Simulation summary

BaI2 (space group No. 31) | r2SCAN | magnetization M 0.00 μB/atom
SnCa3Se4 (space group No. 123) | HSE06 | calculated bandgap energy 0.65 eV
Fe5TlTe8 (space group No. 3) | r²SCAN+rVV10 | volume per atom 31.2 Å3/atom
VCsI3 (space group No. 194) | PBEsol | maximum spin magnetic moment on a single atom 2.475 μB; vs experimental value: ordered moment 1.6 μB (CsNiCl3 type, for V, extrapolated to 0 K)
L10 PtPd (space group No. 123) | PBEsol | vt (polycrystal) 2.051 km s⁻¹ | Debye temperature (elastic) 280.9 K
Ca3Pb (space group Pm-3m) | PET-OMAD-S (machine-learned potential) (remark: doubtful: the cell and its end members may not have kept one structure) | ΔE_mix vs. Fm-3m Ca and Fm-3m Pb -417.0 meV atom⁻¹
SrBi2O6Te (space group No. 36) | r²SCAN, for one domain at 0 K | absolute value of the piezoelectric charge constant d33 along the c axis 4.7 pC/N
CaIrB (space group Cmce) | r2SCAN | volume per atom 18.0 Å3/atom
MnP-type FeAs | r²SCAN with spin-orbit coupling in second variation | orbital magnetic moment of the most magnetic atom (r2SCAN) 0.047 μB
Mo3TaTi2 (space group No. 65), (010) facet, 6.9 Å film | PBEsol | density of states within about 0.2 eV of the Fermi energy 1.157 states/eV per atom
hexagonal diamond Si (space group P63/mmc) | SCC-DFTB (tight binding) | calculated bandgap energy 1.26 eV; vs experimental value: band gap 1.2 eV (4-layer polytype, optical transmission)
Cr8CdCa3O16 (space group No. 25) | r²SCAN+U | volume per atom 11.7 Å3/atom
chalcopyrite InCuTe2 | PBEsol (remark: doubtful: differences from other cells or methods may come from unequal k-meshes, smearings or other settings) | directionally averaged linear coefficient of thermal expansion (CTE) at 300 K 7.721 ppm/K | overall Grueneisen parameter (T = 300 K) 0.871; vs experimental value: linear thermal expansion coefficient 7.1 10⁻⁶/K
Ta2WSe (space group P4/nmm) | r²SCAN+rVV10 | volume per atom 18.0 Å3/atom
Sr2SbVO6 (space group No. 6) | PBE | spin polarization near the Fermi level 69.48 % | maximum spin magnetic moment on a single atom 0.684 μB
CaGeTe2 (space group No. 166) | r²SCAN+rVV10 | volume per atom 29.5 Å3/atom
Na (space group No. 229), +4.5% shear strain between [110] and [001] | PBEsol | room-temperature resistivity 3.7 micro-ohm cm; vs experimental value: unstrained Na (Im-3m): resistivity 4.69 μΩ cm (298 K)
wurtzite ZnS, +1.5% biaxial strain in the (10-10) plane | PBEsol | directional harmonic mean hole mass ⟨1/mh*⟩⁻¹ 0.437 m0 | E(ε) − E(0) 3.420 meV atom⁻¹ | mean in-plane stress σ∥ (positive = tensile) 2.053 GPa; vs experimental value: unstrained ZnS (P63mc): hole mass 0.49 m_e (in the basal plane, top)
NaCaSb (space group P4/nmm) | r2SCAN | formation energy per atom -0.95 eV/atom
Cd2LaSi2 (space group No. 139) | r2SCAN | density 6.37 g/cm3 | density of states at the Fermi level 0.43 per eV per atom
OsRe (space group No. 51) | PBE | magnetization M 0.00 μB/atom
NiTi3H4 (space group No. 123) | r2SCAN | largest atomic magnetic moment 0.34 μB | saturation magnetisation μ_0M_s 0.18 T | spin polarization ratio at the Fermi energy (absolute value) 3 % | energy of the lowest non-ferromagnetic order relative to the ferromagnetic state 15 meV per magnetic atom
Pb (space group No. 225) | PBE | density of states within about 0.2 eV of the Fermi energy 0.514 states/eV per atom | average electron speed at the Fermi level 13.74 10⁵ m/s | isotropic shear modulus μ (Hill approximation) 11.59 GPa | isotropic Young's modulus in the Voigt–Reuss–Hill (VRH) scheme 31.73 GPa | elastic constant C11 49.03 GPa | elastic constant C12 36.16 GPa; vs experimental value: shear modulus 5.4 GPa (approximate), Young's modulus 15.8 GPa, C11 49.66 GPa (fcc, single crystal, 296 K, adiabatic), C12 42.31 GPa (fcc, single crystal, 296 K, adiabatic)
SnHgLi2Te4 (space group No. 82) | r²SCAN+rVV10 | volume per atom 32.6 Å3/atom